Computed values

At the r2SCAN level, BaMg2IrH8 (Pmmm, no. 47) shows a cell volume per atom of 11.6 Å³ per atom. At the r2SCAN+rVV10 level, Mg(ClO2)2 (C2/m) shows a cell volume per atom of 13.6 Å³ per atom. According to r2SCAN, Mn2FePt (Immm, no. 71) has a cell volume per atom of 13.8 Å³ per atom. At the r2SCAN level, VCo2B (Pnma) shows a cell volume per atom of 9.6 Å³ per atom. At the r2SCAN+rVV10 level, WC-type zirconium monosulfide shows a cell volume per atom of 17.8 Å³ per atom. In the lab, ZrS (P4/nmm) shows a volume of 19.88 Å³/atom (diffraction). According to r2SCAN, YbPdAl2 (Cmcm) (no spin) has a cell volume per atom of 19.0 Å³ per atom. According to PBEsol, alpha′-Ag3In (Pm-3m) (at 7.5 GPa) has a cell volume per atom of 16.7 Å³ per atom. When Ag3In (Pm-3m) at ambient pressure is measured, the volume is 17.79 Å³/atom (diffraction). According to r2SCAN, Mn2Ni3AuIn2 (P-4m2) has a cell volume per atom of 14.7 Å³ per atom. At the LDA level, NiAg2Al (F-43m, no. 216) shows a cell volume per atom of 14.1 Å³ per atom. At the PET-OMAD-S (machine-learned potential) level, dolomite (CaMgC2O6) (at 8 GPa) shows a cell volume per atom of 9.9 Å³ per atom. When CaMgC2O6 (R-3) at ambient pressure is measured, the volume is 10.65 Å³/atom (diffraction). At the BEEF-vdW level, Sr2FeInO5 (Ima2, no. 46) shows a cell volume per atom of 15.3 Å³ per atom. At the PBE level, LaIr3Si2 (P6/mmm, no. 191) shows a cell volume per atom of 17.0 Å³ per atom.